Cu₂O(SeO₄) (space group P1̄, no. 2) by r2SCAN => density 4.71 g/cm³, energy above competing phases 18 meV/atom, cohesive energy 3.76 eV/atom
T2-MgAl₂C₂, -1.6% (112̄0) biaxial strain by PBEsol => volume 11.1 Å³ per atom; vs experiment: unstrained MgAl2C2 (P-3m1): volume 11.49 Å³/atom (298 K, diffraction)
Ti₃In (space group Pm3̄m, no. 221), spin polarisation off by r2SCAN => density 5.98 g/cm³, cohesive energy 4.26 eV/atom, states at Fermi level 0.959 per eV per atom
VNbCo₆ (space group P4/mmm, no. 123) by LDA (remark: doubtful) => formation energy -0.28 eV per atom
BiSbTe₃ (space group R3m, no. 160) by r²SCAN+rVV10 => density 6.98 g/cm³, energy above competing phases 2 meV/atom, cohesive energy 2.77 eV/atom
HfZrCO (space group P4/mmm) by PBEsol => lowest optical phonon at the zone centre (negative if imaginary) 161.6 cm⁻¹, resistivity from phonons at 300 K (in the basal plane) 21.57 μΩ cm, resistivity from phonons at 300 K (along c) 18.68 μΩ cm, electron-phonon coupling constant λ 0.834, electrons' mean free path at 300 K 4.710 nm
RaSbO₃ (space group Fm3̄m, no. 225) by r2SCAN => density 8.35 g/cm³, energy above competing phases 65 meV/atom, cohesive energy 4.64 eV/atom
Mg-doped (10^16 cm⁻³) AlN alloyed with 4% GaN and grown at 1150 °C with an anion share of 1 by VASP (PBEsol) => acceptor level 0.251 eV
CrRu2O6 (space group P42/mnm) by PBEsol => density 6.49 g/cm³, states at Fermi level 0.51 per eV per atom
TaRe (space group Pm3̄m, no. 221) by r2SCAN => bulk modulus 299 GPa, shear modulus 160 GPa, Young's modulus 407 GPa
Rb3FeF6 (space group Fm-3m) by r²SCAN+U => computed least direct gap 5.04 eV
NaNO2 (space group Imm2), -0.5% biaxial strain in the (010) plane by r2SCAN => lattice constant b 5.397 Å, lattice constant c 5.470 Å, density 2.256 g/cm³, mean distance to the nearest neighbour 1.555 Å, longest distance from Na to its first shell of neighbours 2.530 Å, strain normal to the (010) plane 0.243 %; vs experiment: NaNO2 (Imm2): a = 3.642, b = 5.375, c = 5.653 Å (diffraction, on the paper's own axes); unstrained NaNO2 (Imm2): density 2.17 g/cm³ (293 K, from specific gravity)